formula & symmetry & system & theory & calculated electronic band gap [eV] & experiment \\
\hline
SiGe & P-3m1 & +3.6% uniaxial strain along [0001], other dimensions held & rSCAN & 0.27 & Si0.5Ge0.5 (alloy, amorphous): optical gap = 1.43 eV (film, hydrogenated a-Si,Ge:H, about 50 at.% Ge, magnetron sputtered, Tauc plot) \\
GaHfS3 (gallium hafnium sulfide) & P-3m1 & - & HSE06 & 1.27 & - \\
GaAlO3 (gallium aluminum oxide) & R3m & (0001) biaxial strain, ε = -1% & PBE+D3(BJ) & 2.03 & GaAlO3 (alloy, R-3c): band gap = 6.45 eV (film, XPS energy-loss onset) \\
LiAsF6 & R-3 & - & HSE06 & 8.41 & - \\
LaAgNb4O12 (lanthanum silver niobium oxide) & P2 & - & r2SCAN & 2.14 & - \\
TaNbV2O10 & Amm2 & +2% biaxial strain in the (001) plane & PBE & 1.63 & - \\
Na16O7 (sodium oxide) & Fm-3m & - & r2SCAN & 1.15 & - \\
Y2SnCl2 (yttrium tin chloride) & R-3m & - & HSE06 & 0.00 & - \\
LaScO3 (lanthanum scandium oxide) & P63/mmc & ε_[0001] = +3%, uniaxial & PBE & 3.29 & unstrained LaScO3 (Pnma): band gap = 6.0 eV (onset of optical conductivity) \\
β-LuBO3 & - & - & HSE06@PBE & 7.15 & - \\
ZrTa2C3 (zirconium tantalum carbide) & P-3m1 & ε_biax = +3.6% in the (0001) plane, all other strains zero & r2SCAN & 0.00 & - \\
Ca-Mg-Tl compound CaMgTl & P-62m & - & r2SCAN & 0.00 & - \\
SnSSe & - & two-dimensional crystal, two monolayers in the same orientation, sulfur above selenium & HSE03 & 1.11 & - \\
TlBiS2 (thallium bismuth sulfide) & Fd-3m & - & PBE & 0.25 & TlBiS2 (R-3m): band gap = 0.4 eV \\
Cs2NiSb2 (cesium nickel antimonide) & Cmcm & - & r²SCAN+rVV10 & 0.00 & - \\
PbSnI4 & Pmc21 & - & HSE06 & 2.57 & - \\